Simulation summary

| Crystal | Space group | Case | Method | Remark | Result | experiment |
|---|---|---|---|---|---|---|
| scheelite-type PbMoO4 | - | - | revPBE+D3 | D3 may have made this false; without LO-TO splitting | highest Γ-point phonon frequency 863 cm-1 | highest zone-centre phonon 876 cm⁻¹ (tetragonal wulfenite, powder, Raman spectroscopy) |
| cubic ordered MnSe0.75S0.25 | P-43m | keeping the Mg4Se3S lattice | HSE06 | doubtful | computed E_gap 1.71 eV | - |
| cubic Cd3 Nb1 | Pm-3m | - | r²SCAN | - | reflectance dip wavelength 700 nm; reflectance at the local minimum of the reflection spectrum 39 % | - |
| orthorhombic Ba3 Ge2 Mg1 | Ibam | (010) surface plane, 7.7 Å slab | HSE06 | - | average nearest-neighbor distance 3.081 angstrom; slab thickness d between the centres of the outermost atoms 5.344 angstrom; minimum atomic pair distance r_min 2.900 angstrom | - |
| Zn3CuS4 | P-43m | - | SevenNet-0 (machine-learned potential) | - | Voigt–Reuss–Hill shear modulus 25.48 GPa; Young's modulus (Voigt–Reuss–Hill average) 68.58 GPa; c11 93.71 GPa; c12 64.28 GPa; c44 36.81 GPa; Poisson's ratio νH in the Hill approximation 0.346 | - |
| MgHfNi2Bi2 | I-42d | electrons | HSE06 with spin–orbit coupling | - | maximum PF/τ at 300 K 23 ×10¹⁰ W/(m K² s); maximum PF/τ at 600 K 54 ×10¹⁰ W/(m K² s); maximum PF/τ at 900 K 82 ×10¹⁰ W/(m K² s) | - |
| rhombohedral Al10 O16 Zn1 | R3m | Mg dopant on an Al site, site 3a: 0 0 0.62 | r2SCAN with HSE06 band edges | further charges may be stable | number of unpaired electrons in the 0 charge state 1; number of unpaired electrons in the -1 charge state 0.00 | - |
| GeSe monolayer/Ti2CCl2 interface | - | - | r2SCAN+rVV10 | - | ideal work of separation (unrelaxed) 0.271 J m-2; vertical distance between the monolayer and the surface 3.40 angstrom; work function Φ of the contact 4.56 eV; VL shift on addition of the two-dimensional layer 0.0862 eV | - |